First-principles data

zinc-blende CdS (F-43m) (-1% biaxial strain in the (111) plane) was studied in DFT-LDA, where its volume per atom equals 24 Å³/atom. In experiments on unstrained CdS (F-43m), the volume is 24.81 Å³/atom (diffraction). Within r²SCAN, from the Fermi surface, tetragonal Fe2BeSi (No. 123) is found to have a ⟨ω_p⟩ of 5.39 eV. rhombohedral BaYS2 (No. 166) was studied in r2SCAN meta-GGA, where its volume per atom equals 26 Å³/atom. A neutral Se-site vacancy (VSe) in hexagonal NbWS2Se2 (No. 187) (24-atom cell, chemical potentials of the pure elements) was studied in optB88-vdW (remark: doubtful: it includes the strain energy of another functional's geometry), where its E_f equals 1.9 eV. Within r²SCAN+rVV10, rhombohedral Na5AuSb2 (No. 166) is found to have a ρ of 4.30 g/cm³, a formation energy ΔE_cp relative to the most competing phases of 11 meV/atom and a cohesive energy of the solid of 2.41 eV/atom. Within r2SCAN meta-GGA, tetragonal Ca2FeO3Br (No. 129) is found to have a theoretical minimum direct band gap of 1.97 eV. Within DFT (PBEsol), tetragonal TaAl2 (No. 139) is found to have a volume per atom of 16 Å³/atom. trigonal BeZnS2 (No. 156) (+3% isotropic strain within the (0001) plane) was studied in DFT (PBEsol), where its G_VRH equals 41.61 GPa, its VRH-averaged elastic modulus E equals 104.7 GPa, its elastic constant C11 equals 120.8 GPa, its elastic constant C12 equals 43.58 GPa and its elastic constant C13 equals 38.03 GPa. CuScS2 (P3m1) was studied in a calculation of effective masses (r²SCAN on HSE06's structure, without spin-orbit coupling), where its smallest principal effective mass of holes equals 0.79 mₑ, its maximum eigenvalue of the hole effective-mass tensor equals 1.19 mₑ, its separation ΔE between the top valence band and the next lower band at the hole band edge equals 0.00 eV, its smallest vertical gap to the next band up among states near the conduction band edge equals 1.44 eV, its minimum splitting between the top two valence bands near the VBM equals 0.00 eV and its energy of the lowest opposite-spin conduction state above the conduction band minimum equals 0.00 eV. B2 cobalt monoaluminide (No. 221) was studied in r2SCAN meta-GGA, where its electron-phonon resistivity at 300 K equals 3 μΩ cm. Measurements on it find a resistivity of 16.6 μΩ cm. trigonal MgNiI2 (No. 156) was studied in r²SCAN+rVV10, where its volume per atom equals 26 Å³/atom. Within r2SCAN meta-GGA, half-Heusler TiNiGe is found to have a ΔE_f of -0.8 eV/atom. Within r2SCAN meta-GGA, KSeO2F (Pc) is found to have a maximum zone-center phonon frequency without the nonanalytic correction of 908 cm-1, a wavenumber of the most intense Raman band in the 120–400 cm⁻¹ region of 332 cm-1, a Raman efficiency of the most intense line between 120 and 400 cm⁻¹ of 277.1 10⁻⁹ per cm and steradian, a total Raman efficiency S_tot in the 120–400 cm⁻¹ window without LO lines of 795.9 10⁻⁹ per cm and steradian and an area of the dominant Raman band in the 120–400 cm⁻¹ window normalised to the whole-spectrum area of 22 %. triclinic CuMn5Ge2O12 (No. 1) was studied in r2SCAN meta-GGA, where its ΔE_f equals -1.8 eV/atom. Within PET-OMAD-S (machine-learned potential), δ-Al3Ni2 is found to have a B_0 of 132 GPa. tetragonal pentatitanium trisilicide (No. 140) was studied in r2SCAN meta-GGA, where its magnitude of the spin polarisation of the Fermi-level density of states equals 0.0 %. monoclinic lead dihydroxide (No. 15) was studied in HSE06 hybrid DFT, where its theoretical minimum direct band gap equals 3.83 eV. orthorhombic ordered Zr0.5Ti0.5Si2 (No. 22) was studied in DFT (PBE), where its D(E) averaged from about 0.2 eV below to about 0.2 eV above E_F equals 0.356 states/eV per atom. Within DFT-LDA, monoclinic ordered ScGa0.5Al0.5O3 (No. 8) (remark: doubtful) is found to have a harmonic average of the effective mass of holes over crystal directions of 1.761 mₑ. Within r2SCAN meta-GGA, tetragonal Sr2AsCl (No. 141) is found to have a theoretical Kane energy at the minimum direct band gap of 1.05 eV and a theoretical offset of the absorption edge above E_g of 0.09 eV. A neutral Zn-site vacancy (VZn) in cubic Laves phase HfZn2 (24-atom host supercell, Hf-rich regime) was studied in DFT (PBE), where its E_f equals 1.4 eV. cubic Li2CdPb (No. 216) was studied in PET-OMat-S (machine-learned potential), where its volume per atom equals 22 Å³/atom. When it is measured, the volume is 19.97 Å³/atom (diffraction). Within r²SCAN+rVV10, hexagonal LaPtSb (No. 186) is found to have a ρ of 9.62 g/cm³, a formation energy ΔE_cp relative to the most competing phases of 45 meV/atom, a cohesive energy of the solid of 5.66 eV/atom and a D(E_F) of 0.07 per eV per atom. cubic (NH4)2KMoF6 (No. 225) was studied in r2SCAN meta-GGA, where its volume per atom equals 10 Å³/atom.